Computed values

With HSE03, we obtain for Ag2LiSbTe4 in I-42m, #121 a calculated direct band gap of 0.509 eV. Calculations on Sr2LaTe3 in P-3m1, #164 with r2SCAN+rVV10 yield an average partial charge on strontium by Bader partitioning of 1.45 e, an average partial charge on lanthanum by Bader partitioning of 1.57 e and an average partial charge on tellurium by Bader partitioning of -1.49 e. With DFT-r2SCAN, we obtain for NiRhPd in I4mm, #107 a Pd-site Vzz of 1.54 ×10²¹ V/m², a ηQ(Pd) of 0.00, a Pd quadrupolar coupling magnitude of 24.5 MHz and a position of the highest-frequency peak in the palladium NQR spectrum of 7.36 MHz. Calculations on the crystalline Mo3WN4/a-Al2O3 interface, interfacial oxygen 7 nm⁻² with DFT-r2SCAN (remark: a learned potential made the glass; this method failed its lab check) yield an effective metal work function of 4.730 eV. With DFT-r2SCAN, we obtain for Zr3Ta2Ge3 in P63/mcm, #193 an electronic density of states at the Fermi level N(EF) of 0.54 per eV per atom. Calculations on FeRh5Al4 in P4/mmm, #123 with DFT-r2SCAN yield a L* value of 75, a CIELAB a* (+ red, − green) of 1, a CIE b* of -2 and a chroma (C*ab) of 2. Calculations on Ca2TaCrC2N2 in P63/mmc, #194 (double counting: fixed, bands: r2scan, kelvin: 600) with r2SCAN+DMFT at 600 K with a fixed double counting yield a minimum of the magnetic-ion character at the VBM and at the CBM (DMFT, 0 if gapless or if the gap is set by a wide band) of 0.00 %. With DFT-PBEsol, we obtain for WC-type NbN (-3% uniaxial strain along [11-20], other dimensions held) a wavenumber of the lowest-lying optical phonon at the Brillouin zone centre (negative if imaginary) of 548.4 cm⁻¹. Calculations on CuRhSnSe4 in Imma, #74 with DFT-r2SCAN yield a mean on-site force constant Φii of Cu of 54 N/m, a mean on-site force constant Φii of Rh of 231 N/m, a mean on-site force constant Φii of Sn of 161 N/m and a mean on-site force constant Φii of Se of 143 N/m. Calculations on PrNiGa in Pnma, #62 with DFT-r2SCAN (remark: metallic, and in good metals electrons carry most of the heat) yield an electronic thermal conductivity κe at room temperature estimated using the Wiedemann-Franz law of 8.5 W m⁻¹ K⁻¹, a B/G of 2.67, a longitudinal speed of sound of 4.00 km/s, a vt of 2.00 km/s, a Debye velocity of 2.24 km/s, a Debye temperature of 249 K and a minimum phonon thermal conductivity of 0.62 W m⁻¹ K⁻¹. With DFT-r2SCAN, we obtain for Sr2Ca3Pd4 in P21/c a partial DOS of Sr 4d states at EF per eV and Sr atom of 0.38, a partial DOS of Ca 3d states at EF per eV and Ca atom of 0.29 and a partial DOS of Pd 4d states at EF per eV and Pd atom of 0.076. Calculations on CoGa (110) deposited on titanium diantimonide (101) with r2SCAN+rVV10 yield an ideal work of separation of 1.95 J/m2, a minimum distance across the interface d_min of 2.46 Å and a contact potential across the interface of 0.69 eV. With DFT-r2SCAN, we obtain for La2OS2 in Cmc21 (at 300 K) a median heat-carrier MFP of 23 nm, a median group speed of heat-conducting phonon modes of 2.4 km/s and a median lifetime of heat-carrying phonons of 8.3 ps. In the lab, As4S5 (P21/m) at ambient pressure shows a volume of 25.16 Å³/atom (diffraction). With HSE06+D3(BJ), we obtain for As4S5 in P21/m, #11 (at 2 GPa) a volume per atom of 21.7 A^3/atom. Calculations on CO2 in P42/mnm, #136 (started as P42/mnm) with HISS (remark: doubtful: it includes the strain energy of another functional's geometry) yield an E − E(R-3c) of -2.32 meV per atom. With DFT-r2SCAN, we obtain for K2Pd(CO3)2 in C2/m, #12 a number of 2p electrons per oxygen atom in filled states of 4.8 and a DOS-weighted average of E − E_VBM over occupied O 2p states of -4.00 eV. With DFT-HSE06, we obtain for Li4GaSbO6 in C2 a calculated bandgap of 5.61 eV. Calculations on NaTl2MnBr5 in Cmc21, #36 with r2SCAN+U+rVV10 yield a largest magnetic moment from the spin density integrated over an atomic sphere of 4.58 Bohr magnetons, a mean spin splitting ⟨ΔEs⟩ of the filled bands (topmost 1 eV) of 0.007 eV, an average spin splitting in the lowest 1 eV of unoccupied states of 0.011 eV and an energy difference E_non-AM − EAM between the most stable non-altermagnetic and altermagnetic orders of -0.1 meV per magnetic atom. With r2SCAN+rVV10, we obtain for Ba2Nd2Cd2H in I-4 a volume per atom of 31.9 A^3/atom. Calculations on Y2CuSi in P21/m, #11 with DFT-r2SCAN yield a stiffness coefficient c11 of 139 GPa, a stiffness coefficient c12 of 48.2 GPa, a stiffness coefficient c13 of 49.3 GPa, a stiffness coefficient c22 of 151 GPa, a stiffness coefficient c23 of 58.2 GPa and a stiffness coefficient c33 of 117 GPa. Calculations on In2ZnN in Cmcm, #63 with DFT-r2SCAN yield an average DOS within approximately ±0.2 eV of the Fermi level of 0.194 states/eV per atom. Calculations on TaNi4Cu in F-43m, #216 with DFT-PBEsol yield a volume per atom of 11.6 A^3/atom. Calculations on TlCuAsO4 in C2/c, #15 (at 300 K) with DFT-r2SCAN yield a lattice thermal conductivity along the a axis within a single 100 nm grain of 0.96 W m⁻¹ K⁻¹, a κL ∥ b (within one 100 nm grain) of 1.3 W m⁻¹ K⁻¹ and an intragrain lattice thermal conductivity along c for a grain size of 100 nm of 0.55 W m⁻¹ K⁻¹. Calculations on RbTlO2 in R-3m, #166 with r2SCAN + spin-orbit coupling (remark: The undoped crystal's own electrons and holes change the coefficient by 10 μV/K or more up to 10¹⁸ per cm³ at 900 K, and the second set's often at heavier doping and lower temperature too. Those values hang on the gap, and on giving electrons and holes the same relaxation time. r2SCAN usually makes a gap too narrow. HSE06 gives these bands a gap of 2.02 eV) yield an intrinsic σ/τ at 900 K of 0.0073 ×10¹⁸ per Ω m s.